compound & symmetry & system & functional & remark & bulk modulus [GPa] & measured \\
\hline
La3Ni13B2 & P6/mmm & - & r²SCAN & - & 151 & - \\
sillenite-type Bi$_{12}$GeO$_{20}$ & - & - & r2SCAN0 & - & 66 & bulk modulus = 63.3 GPa \\
HoSI & Pmmn & - & r2SCAN+rVV10 & - & 22 & - \\
Ba3PdSc2O7 & P4/mmm & - & r²SCAN & - & 115 & - \\
TaNbMo$_{2}$P$_{4}$ (tantalum niobium molybdenum phosphide) & Pmm2 & - & HSE06 & - & 228 & - \\
Sr$_{5}$Br$_{8}$Cl$_{2}$ & P4/n & - & r2SCAN+rVV10 & - & 31 & - \\
ScAsTe & Pnma & - & r2SCAN+D4 & - & 76 & - \\
Sc$_{3}$Pt$_{4}$Al intermetallic & P4/mmm & - & r²SCAN & - & 160 & - \\
V$_{2}$Mn$_{3}$Ga intermetallic & Cmmm & - & r²SCAN & - & 96 & - \\
MgTiAu$_{4}$ intermetallic & P4/mmm & - & r²SCAN & - & 131 & - \\
Hf$_{3}$TaO (hafnium tantalum oxide) & Pm$\bar{3}$m & - & PBEsol & - & 172 & - \\
BaTe2 & I4/mcm & - & r²SCAN & - & 31 & - \\
Ni$_{8}$GeSi$_{7}$ & P$\bar{1}$ & - & r²SCAN & - & 176 & - \\
perovskite manganese metastannate & Pnma & - & r2SCAN+U & - & 182 & bulk modulus = 196 GPa (perovskite, powder, isothermal, high-pressure phase, extrapolated to zero pressure, K' assumed 4, diamond anvil cell XRD) \\
MoWS$_{2}$Se$_{2}$ & P2/m & - & PET-OMat-S+D3(BJ) (machine-learned potential) & - & 58 & - \\
C12H13BrO3 & P21 & - & r2SCAN+rVV10 & - & 14 & - \\
chromium(III) oxychloride (CrOCl) & Pmmn & - & rVV10, Reuss's bound, as under hydrostatic pressure & - & 35 & bulk modulus = 29 GPa (orthorhombic FeOCl-type layered ambient phase, single crystal, single-crystal x-ray diffraction in diamond anvil cell) \\
herzenbergite (tin monosulfide) & - & at 4.5 GPa & r²SCAN & - & 55 & SnS (Pnma): bulk modulus = 36.6 GPa (synchrotron powder XRD under pressure) \\
BaRh$_{2}$P$_{2}$ (barium rhodium phosphide) & C2/c & - & r²SCAN & - & 119 & - \\
Ag4Au4Sn & I4/mmm & - & r²SCAN & - & 115 & - \\
Sr$_{2}$Mg$_{5}$In$_{5}$ intermetallic & Pmmm & - & r²SCAN & - & 38 & - \\
LiN3 & C2/m & - & vdW-DF-cx, Reuss's bound, as under hydrostatic pressure & - & 30 & bulk modulus = 19.1 GPa (equation of state) \\
HfPtGe (hafnium platinum germanide) & P$\bar{6}$2m & - & PET-MAD-S 1.6 (machine-learned potential) & doubtful: the cell is unstable against strain in DFT & 164 & - \\
Ti$_{2}$FeIr$_{2}$PtAl$_{2}$ & P$\bar{4}$m2 & - & MACE-MPA-0 (machine-learned potential) & - & 218 & - \\